First-principles data

Task: estimate the r2SCAN result for TeO2 (C2).
Answer: lowest optical phonon at the zone centre (negative if imaginary) 103.7 cm⁻¹, mean electronic relative permittivity 4.492 and long-wavelength refractive index (mean over directions) 2.119
When TeO2 (alpha, tetragonal paratellurite, P41212) is measured, the electronic permittivity is 5.38 (single crystal, along c, 300 K, FT-IR reflectance). When TeO2 (phase not stated) is measured, the refractive index is 2.26 (at 633 nm, circularly polarised light).

Q: What does PBEsol give for CMgN₂ (R3̄m)?
A: The lowest optical phonon at the zone centre (negative if imaginary) is 257.2 cm⁻¹, the mean electronic relative permittivity is 3.380, the long-wavelength refractive index (mean over directions) is 1.839 and the birefringence (extraordinary less ordinary index) is 0.548.

Q: What does r2SCAN give for HgNi (Pm3̄m) (ε_biax = -1.5% in the (001) plane)?
A: The lowest optical phonon at the zone centre (negative if imaginary) is 173.0 cm⁻¹.

Task: estimate the SevenNet-0+D3(BJ) (machine-learned potential) result for CdMnTe₂ (R3m) (remark: not the ground state).
Answer: lowest optical phonon at the zone centre (negative if imaginary) 26.17 cm⁻¹

Q: What does PBEsol give for GeMgN₂ (R3̄m)?
A: The lowest optical phonon at the zone centre (negative if imaginary) is 213.3 cm⁻¹, the mean electronic relative permittivity is 6.300, the mean lattice thermal conductivity at 300 K is 18.60 W/(m K), the lattice thermal conductivity across the c axis at 300 K is 20.69 W/(m K), the lattice thermal conductivity along the c axis at 300 K is 14.44 W/(m K) and the mean lattice thermal conductivity at 300 K with a single isotope of each element is 19.62 W/(m K).

Q: What does PBEsol give for HgNa₂S₃SnTe (Cm) (fixed Ag₂HgSnS₃Te cell)?
A: The lowest optical phonon at the zone centre (negative if imaginary) is -25.14 cm⁻¹.

Task: estimate the r2SCAN result for S₃Sc₂ (R3̄c).
Answer: lowest optical phonon at the zone centre (negative if imaginary) 122.0 cm⁻¹, mean electronic relative permittivity 7.419, long-wavelength refractive index (mean over directions) 2.724 and birefringence (extraordinary less ordinary index) 0.021

Task: estimate the PBEsol result for HfN₆Nb₂Ru₃ (P312).
Answer: lowest optical phonon at the zone centre (negative if imaginary) 74.08 cm⁻¹

Q: What does HSE06 give for MoN (P6₃/mmc) (ε_biax = -2.4% in the (112̄0) plane)?
A: The lowest optical phonon at the zone centre (negative if imaginary) is 130.5 cm⁻¹.

Task: estimate the PET-MAD-S 1.6 (machine-learned potential) result for Ti3ZnN2 (P63/mmc).
Answer: lowest optical phonon at the zone centre (negative if imaginary) 62.74 cm⁻¹

Q: What does PBEsol give for AgI₆K₂La (P3̄m1)?
A: The lowest optical phonon at the zone centre (negative if imaginary) is -30.93 cm⁻¹, the mean electronic relative permittivity is 4.071, the long-wavelength refractive index (mean over directions) is 2.018 and the birefringence (extraordinary less ordinary index) is 0.044.

Q: What does PBEsol give for BIn₂NP₂ (Cm)?
A: The lowest optical phonon at the zone centre (negative if imaginary) is 67.24 cm⁻¹.

Q: What does PET-OMAD-S (machine-learned potential) give for VCoGe (P63/mmc) (-0.8% biaxial strain in the (0001) plane)?
A: The lowest optical phonon at the zone centre (negative if imaginary) is 100.3 cm⁻¹.

Q: What does r2SCAN+D3(BJ) give for 1T-TiS2 (P-3m1) (+1% uniaxial strain along [11-20]) (remark: doubtful)?
A: The lowest optical phonon at the zone centre (negative if imaginary) is 134.4 cm⁻¹.

Task: estimate the r2SCAN result for tetragonal S₂Si (uniaxial strain ∥ [100]: -0.5%).
Answer: lowest optical phonon at the zone centre (negative if imaginary) 125.2 cm⁻¹

Task: estimate the PBEsol result for YSH (P63/mmc) (+1% biaxial strain in the (11-20) plane).
Answer: lowest optical phonon at the zone centre (negative if imaginary) 125.7 cm⁻¹

Q: What does r2SCAN give for Sc₃Se₂Te₂ (C2/m)?
A: The lowest optical phonon at the zone centre (negative if imaginary) is 76.05 cm⁻¹.

Q: What does r2SCAN give for IO₆ScSn (P312) (ε_biax = -1.2% in the (0001) plane)?
A: The lowest optical phonon at the zone centre (negative if imaginary) is 47.33 cm⁻¹, the mean electronic relative permittivity is 4.941 and the long-wavelength refractive index (mean over directions) is 2.223.

Task: estimate the PBEsol+D3 result for CaClI (C2/m).
Answer: lowest optical phonon at the zone centre (negative if imaginary) 37.17 cm⁻¹

Q: What does r2SCAN give for MgS (P63mc)?
A: The lowest optical phonon at the zone centre (negative if imaginary) is 36.64 cm⁻¹.

Q: What does PBEsol give for Mn2CoAl (F-43m) (+3% shear strain between [110] and [001]) (remark: doubtful)?
A: The lowest optical phonon at the zone centre (negative if imaginary) is 247.7 cm⁻¹.

Q: What does PBEsol give for Ca4YSe5 (I4/mmm)?
A: The lowest optical phonon at the zone centre (negative if imaginary) is 49.57 cm⁻¹.

Task: estimate the PET-OMat-S (machine-learned potential) result for Ge₅Si₃ (Cm) (ε_biax = -1% in the (010) plane).
Answer: lowest optical phonon at the zone centre (negative if imaginary) 67.87 cm⁻¹

Task: estimate the r2SCAN result for B₆Ni₅Pt (Cm).
Answer: lowest optical phonon at the zone centre (negative if imaginary) 131.3 cm⁻¹